Computed values

Calculations on MnSe2O5 (space group C2/c) with r2SCAN+U yield a mean atomic volume of 14 Å3/atom. Measurements on MnSe2O5 (Pbcn) find a volume of 14.21 Å³/atom (diffraction).
With DFT (PBEsol), we obtain for substitutional Ga on the Sn site (next to 2 Ag, 6 Cu and 4 Ni) in Ni4AgCu4Sn3 (space group Cm) (substitution level 1/9) a substitution energy E_sub of -0.4 eV.
Calculations on V2W5 (space group C2/m) with DFT (r2SCAN) yield a V 3d electron count per atom (filled states) of 3.9, an occupied V 3d band center relative to the Fermi level of -1.77 eV, a W 5d electron count per atom (filled states) of 5.0 and an occupied W 5d band center relative to the Fermi level of -2.64 eV.
Calculations on CrNiRhPt (space group Pmmm) with DFT (r2SCAN) yield an electric field gradient (EFG) Vzz at chromium nuclei of -0.92 ×10²¹ V/m², a Cr quadrupolar coupling constant CQ (absolute value) of 3.34 MHz, a highest zero-field quadrupole resonance frequency of the Cr nuclei of 1.71 MHz and an electric field gradient (EFG) Vzz at nickel nuclei of -1.46 ×10²¹ V/m².
Calculations on SrLuAgS3 (space group C2/m) with DFT (r2SCAN) yield a distance to the convex hull of 13 meV/atom, a cohesive energy of 4.81 eV atom⁻¹ and a D_calc of 5.70 g cm⁻³.
Calculations on KHS2O7 (space group P21/c) with DFT (r2SCAN) yield a C44 of 9.9 GPa, a C55 of 11.3 GPa, a C66 of 8.0 GPa, a C15 of -1.1 GPa, a C25 of 3.8 GPa and a C35 of 3.9 GPa.
With DFT (r2SCAN), we obtain for SrAg4F12 (space group Im-3m) a partial DOS of Ag 4d states at EF per eV and Ag atom of 0.79, a partial DOS of Sr 4d states at EF per eV and Sr atom of 0.007 and a partial DOS of F 2p states at EF per eV and F atom of 0.21.
With r2SCAN+rVV10 with HSE06 band edges, we obtain for an Al monovacancy in Mg2Al2S5 (space group P-3m1) (growth conditions most conducive to defect formation) (remark: further charges may be stable) an E_form (EF at midgap) of 1.29 eV.
With hybrid DFT (HSE06), we obtain for ZnIn2SSe3 (space group P1) a computed maximum gap around the Fermi energy of 2.059 eV and a computed ε(lowest unoccupied) − ε(highest occupied) of 2.059 eV.
With r2SCAN+rVV10, we obtain for BaYAuTe3 (space group Pnma) a distance to the convex hull of 0.0 meV/atom, a cohesive energy of 4.44 eV atom⁻¹, a D_calc of 7.05 g cm⁻³ and a formation energy E_f calculated with spin–orbit coupling (SOC) of -1.444 eV atom⁻¹.
Calculations on Pd2Ag2Bi (space group C2/m) with DFT (r2SCAN) yield an electric field gradient (EFG) Vzz at bismuth nuclei of 25.9 ×10²¹ V/m², a η of the EFG at Bi of 0.35, a Bi quadrupolar coupling constant CQ (absolute value) of 265 MHz and a highest zero-field quadrupole resonance frequency of the Bi nuclei of 43.7 MHz.
With DFT (r2SCAN), we obtain for the (10-2) facet of Y2IrO6 (space group P21/c) (O termination above O and Y) a perpendicular relaxation of the outermost oxygen atoms away from the slab's central plane of -0.10 angstrom.
Calculations on K3Cu2F9 (space group R-3c) with DFT (r2SCAN) yield a mean atomic volume of 14 Å3/atom.
Calculations on trigonal Mg3Sb2(0001) covered by cubic LiBr(100) with r2SCAN+rVV10 with HSE06 band edges yield a valence band lineup (LiBr measured from Mg3Sb2) of -3.65 eV and a conduction band lineup (LiBr measured from Mg3Sb2) of 1.96 eV.
Calculations on valence-band holes in Cu3NbTe3S (space group R3m) with HSE06 with spin–orbit coupling yield a highest power factor normalised by the relaxation time at room temperature with a Seebeck coefficient of magnitude no less than 100 microvolts per K of 2.5 ×10¹⁰ W/(m K² s), a highest power factor normalised by the relaxation time at 600 K with a Seebeck coefficient of magnitude no less than 100 microvolts per K of 6.8 ×10¹⁰ W/(m K² s) and a highest power factor normalised by the relaxation time at 900 K with a Seebeck coefficient of magnitude no less than 100 microvolts per K of 23 ×10¹⁰ W/(m K² s).
Calculations on the (0001) facet of BaSrZn2Sn2 (space group P-3m1) (a half layer of Sr termination above ZnSn) with DFT (r2SCAN) yield a surface formation energy of 0.8 J m-2.